Calculated properties

At the HLE17 level, CrAsSe [Pca21] (spins parallel) shows a total magnetic moment per atom of 1.00 μB per atom.
At the r2SCAN level, GaPt2CaGe [P4/nmm] shows a distance between the nearest platinum and gallium atoms of 2.48 angstrom, a distance between the nearest platinum and germanium atoms of 2.51 angstrom and a distance between the nearest calcium and platinum atoms of 3.23 angstrom.
At the r2SCAN level, the (2 1 0) surface plane of Zr3HfN4 [Pm-3m] (Zr2N2 termination above HfZrN2) shows a vacuum work function of 2.44 eV.
According to r2SCAN, ThCoSiC [P4/nmm] has a wavelength of the reflectance dip of 540 nm and a reflectance at the dip minimum of 37 %.
At the HSE06 with spin-orbit coupling where it matters, averaged at 300 K, over all directions level, Zn4Te3Se [P-43m] shows an average effective mass of holes with the HSE06 hybrid functional of 0.49 m_0.
At the r2SCAN level, GaRb2F5 [P4/mmm] shows a ⟨V_Bader⟩(Rb) of 25.3 Å^3, a ⟨V_Bader⟩(Ga) of 6.4 Å^3 and a ⟨V_Bader⟩(F) of 15.4 Å^3.
According to r2SCAN+U, Li3Tl2NiO6 [C2/m] has a distance to the convex hull of 68 meV per atom, a theoretical density of 7.48 g/cm³ and a ΔE_f with SOC of -1.323 eV/atom.
According to r2SCAN, Mn4MgSe2Te3 [I-4m2] has an average electron effective mass of 3.11 m_0.
According to vdW-DF3-opt2, chromite (FeCr2O4) has a formation energy of -1.86 eV/atom. Experimentally, it has a formation enthalpy of -1450 kJ/mol (298 K, thermochemical tables).
At the r2SCAN level, Sn4CGe3 [P-4m2] shows a lowest zone-centre optic mode frequency (negative when imaginary) of 48.29 cm⁻¹.
According to r2SCAN+rVV10, La8As4Se3S [R-3m] (remark: metallic, and in good metals electrons carry most of the heat) has a charge-carrier thermal conductivity LσT at room temperature calculated with r²SCAN of 35 W/(m K), a B/G of 1.76, a longitudinal wave velocity of 4.63 km/s, a sound velocity v_T (shear mode) of 2.63 km/s, an average speed of sound of 2.93 km/s, a characteristic Debye temperature Θ of 285 K and a minimum phonon thermal conductivity of 0.59 W/(m K).
At the r2SCAN level, Al9Ni3Er [R32] shows a G of 86.8 GPa, a Young's modulus (Y) of 208 GPa, a ν of 0.20, a theoretical density of 4.75 g/cm³, a B of 115 GPa and a Ranganathan–Ostoja-Starzewski anisotropy index of 0.02.
At the r2SCAN+rVV10 level, a film of tetragonal ZrSiS (001) on monoclinic Sc2Si2O7 (110) (remark: this method failed a lab check: work of separation) shows a W_sep of 0.30 J/m^2.
According to PBEsol, Cu2ZnHfSe4 [I-4] has a lowest zone-centre optic mode frequency (negative when imaginary) of 48.50 cm⁻¹.
According to PBEsol, the (11-20) surface plane of Al2CuNi2 [R3m] (film thickness 8.0 Å) has a near-Fermi-level density of states (DOS, window half-width ≈ 0.2 eV) of 0.576 states/eV per atom.
According to r2SCAN, AlGa4Zn [C2/c] has an optical absorption per unit volume of a small spherical particle in water between 400 and 700 nm of 3.5 μm²/μm³ and an optical absorption per unit volume of a small spherical particle in water between 700 and 1350 nm of 1.1 μm²/μm³.
According to r2SCAN+SOC, conduction electrons in HgMgSeS [R3m] (remark: The undoped crystal's own electrons and holes change the coefficient by 10 μV/K or more up to 10¹⁸ per cm³ at 900 K, and the second set's often at heavier doping and lower temperature too. Those values hang on the gap, and on giving electrons and holes the same relaxation time. r2SCAN usually makes a gap too narrow. HSE06 gives these bands a gap of 1.12 eV) has a maximum S²σ/τ at room temperature of 1.3 ×10¹⁰ W/(m K² s), a maximum S²σ/τ at 600 K of 3.6 ×10¹⁰ W/(m K² s) and a maximum S²σ/τ at 900 K of 6.5 ×10¹⁰ W/(m K² s).
At the r2SCAN level, SnRbIO6 [P6_322] (remark: signs depend on the cell's orientation) shows a r41 of 0.07 pm/V.
According to HSE06, Mg3Y4Ag [P4/mmm] has a theoretical electronic band gap of 0.00 eV.
According to r2SCAN+rVV10, In2Sc3Te6 [C2/m] has an optical absorption per unit volume of a small spherical particle in water between 400 and 700 nm of 10 μm²/μm³ and an optical absorption per unit volume of a small spherical particle in water between 700 and 1350 nm of 2.3 μm²/μm³.
According to TPSS, CrB-type yttrium monosilicide (biaxially strained by +3% in the (100) plane, cell otherwise fixed) has a near-Fermi-level density of states (DOS, window half-width ≈ 0.2 eV) of 0.562 states/eV per atom and a mean magnitude of the group velocity on the Fermi surface of 4.275 10⁵ m/s.
At the r2SCAN level, AlAu4Mg3 [P4/mmm] shows a ρλ along the worst axis of 10.6 ×10⁻¹⁶ Ω m².
At the PBEsol level, HgAuCuSiSe4 [I-4] shows a Debye temperature from elastic constants of 190.5 K.
According to r2SCAN, iron mononitride [F-43m] has a bulk modulus K of 168 GPa. Measurements on FeN (P63/mmc) find a bulk modulus of 185 GPa (single crystal, single-crystal synchrotron XRD in a diamond anvil cell).